Ga4MgPt2Sr (Amm2, orthorhombic)
functional: r²SCAN
calculated E_gap with SO coupling: 0.00 eV

Al4Au2La2PdPt (Amm2, orthorhombic)
functional: HSE
V/N: 20 Å^3/atom

I3OPa (C2/m, monoclinic), (101) surface plane
functional: r2SCAN+rVV10
E_surf: 0.1 J m⁻²

AlAs4Ga2In (R3m, rhombohedral)
functional: r²SCAN
V/N: 24 Å^3/atom

CsNaTiO3 (Cmcm), Cs on Na's site
functional: r2SCAN with HSE06 band edges
(+/0) donor level above the valence band: 0.84 eV
(+/0) donor level below the conduction band: 4.33 eV

film of Ag (111) on YOF (0001)
functional: r2SCAN+rVV10 with HSE06 band edges
remark: this method failed a lab check: a barrier's change between two metals on one substrate
n-type SBH: 3.08 eV
p-type SBH: 3.58 eV

Y3Au3Sb4 (I-43d), (100) surface, ending in half a plane of Y2Au2 over 2 Sb, from the bulk band edges
functional: r²SCAN
VBM depth below vacuum: 4.6 eV

As2BiEuNa3Sr2 (Amm2, orthorhombic)
functional: r2SCAN+rVV10
electron effective mass along the a axis: 0.090 m_0
conduction-band effective mass along c: 0.32 m_0
effective electron mass in the b direction: 0.46 m_0

Au2GeZr (P4/mmm, tetragonal)
functional: r²SCAN
11 component of the elastic stiffness tensor in Voigt notation: 184 GPa
12 component of the elastic stiffness tensor in Voigt notation: 149 GPa
13 component of the elastic stiffness tensor in Voigt notation: 101 GPa
33 component of the elastic stiffness tensor in Voigt notation: 153 GPa
44 component of the elastic stiffness tensor in Voigt notation: 36.5 GPa
66 component of the elastic stiffness tensor in Voigt notation: 97.1 GPa

Cs2O12Pa3Re (R-3m, rhombohedral)
functional: r²SCAN
VB1–VB2 splitting: 0.14 eV

Ge5Ti6 (Ibam, orthorhombic), neutral Ti monovacancy (V_Ti), site 8g at 0 0.31 0.25, Ti-rich
functional: r²SCAN
defect formation enthalpy ΔHf: 2.1 eV

RbBi2 (Fd-3m)
functional: vdW-DF-cx
longitudinal sound speed: 2.50 km s⁻¹
speed of sound (shear): 1.21 km s⁻¹
ΘD: 122 K
measured: Debye temperature = 127 K (single crystal, calorimetric, low-temperature specific heat)